Calculated properties

AgZnGaTe₃ (Cm, no. 8) was studied in r²SCAN+rVV10, where its V/N equals 29.5 Å³ per atom. Within r²SCAN+rVV10, Sr₅Cd₂Sb₅F (Cmcm, no. 63) is found to have a V/N of 29.9 Å³ per atom. In experiments on it, the volume is 29.84 Å³/atom (120 K, diffraction). Within MACE-MPA-0 (machine-learned potential), NaO₂Cl (C2/c, no. 15) is found to have a V/N of 15.9 Å³ per atom. Within SevenNet-0 (machine-learned potential), ZrGe2 (P6222) is found to have a V/N of 18.2 Å³ per atom. Measurements on ZrGe2 (Cmcm) find a volume of 17.78 Å³/atom (diffraction). Ti₆Nb₂MoNi₃ (Cmmm, no. 65) was studied in vdW-DF3-opt1, where its V/N equals 14.7 Å³ per atom. CdB₂GeO₆ (R-3, no. 148) was studied in PBEsol, where its V/N equals 9.7 Å³ per atom. Within r2SCAN, Pd8Si2P (C2/m) is found to have a V/N of 14.3 Å³ per atom. Within PBEsol, MnPd5Si (P4/mmm) is found to have a V/N of 14.6 Å³ per atom. Within PBEsol, FeGaAl (I4mm) (at 2 GPa) is found to have a V/N of 12.3 Å³ per atom. Within HSE06+D3(BJ), C₈H₁₂O₄ (P-1, no. 2) is found to have a V/N of 8.2 Å³ per atom. In experiments on it, the volume is 8.83 Å³/atom (296 K, diffraction). Within r2SCAN, chalcopyrite CuInS₂ (I-42d, no. 122) is found to have a V/N of 21.2 Å³ per atom. Experiment gives it a volume of 21.20 Å³/atom (diffraction). Fr₃RbNa₂BiAs (P3m1, no. 156) was studied in r2SCAN, where its V/N equals 46.0 Å³ per atom. GeSi₃ (R3m, no. 160) (-1.6% biaxial strain in the (0001) plane) was studied in PET-OMAD-S (machine-learned potential), where its V/N equals 20.1 Å³ per atom. CsLiGa₂S₄ (I-4, no. 82) was studied in PET-OMAD-S (machine-learned potential), where its V/N equals 24.6 Å³ per atom. Rb2Mo2O7 (P-1) was studied in r2SCAN, where its V/N equals 17.6 Å³ per atom. Measurements on Rb2Mo2O7 (Ama2) find a volume of 17.76 Å³/atom (293 K, diffraction). Within r2SCAN, a random solid solution of CaAl₂.₅Ga₁.₅O₇ (C2/c, no. 15) is found to have a V/N of 12.8 Å³ per atom. CrPt₄CoP (P4/mmm, no. 123) was studied in PET-OMat-S (machine-learned potential), where its V/N equals 14.7 Å³ per atom. Ag3TlGa2S6 (I-4) was studied in PBEsol, where its V/N equals 22.2 Å³ per atom. ScWN3 (R3c) was studied in r2SCAN, where its V/N equals 11.6 Å³ per atom. PuS₂O₉ (P-1, no. 2) was studied in r2SCAN, where its V/N equals 14.1 Å³ per atom. CaZrH6 (Fm-3m) was studied in PBEsol, where its V/N equals 17.7 Å³ per atom. Pd₃AgTe (P2₁/m, no. 11) was studied in r2SCAN, where its V/N equals 17.2 Å³ per atom. Within r2SCAN, LiNpO₂(AsO₄) (P-1, no. 2) is found to have a V/N of 14.3 Å³ per atom. Tc₃Fe₁₃ (Amm2, no. 38) was studied in r2SCAN, where its V/N equals 12.2 Å³ per atom. Within TPSS, TiRuIrPt (Pmmm) is found to have a V/N of 14.4 Å³ per atom. Ba₃PtN (Pm-3m, no. 221) was studied in vdW-DF2, where its V/N equals 33.8 Å³ per atom. Within r2SCAN, Cd₂HgZnSe₃S (Pmm2, no. 25) (+2.4% biaxial strain in the (001) plane) is found to have a V/N of 26.7 Å³ per atom. Fe₂CoGa (P4/mmm, no. 123) was studied in r2SCAN, where its V/N equals 12.0 Å³ per atom. In experiments on Fe2CoGa (Fm-3m), the volume is 11.99 Å³/atom (diffraction). Within HISS, GdPt₃Ge (P4mm, no. 99) is found to have a V/N of 18.6 Å³ per atom. Within r²SCAN+rVV10, L12 HfPt₃ (Pm-3m, no. 221) is found to have a V/N of 15.9 Å³ per atom. When HfPt3 (P63/mmc) is measured, the volume is 15.83 Å³/atom (diffraction). Within MACE-MPA-0+D3(BJ) (machine-learned potential), LaAsO₄ (I4₁/amd, no. 141) (-2% biaxial strain in the (001) plane) is found to have a V/N of 14.7 Å³ per atom. Within r2SCAN, NiTi₃S₆ (R-3, no. 148) is found to have a V/N of 17.2 Å³ per atom. As measured, it has a volume of 16.95 Å³/atom (diffraction).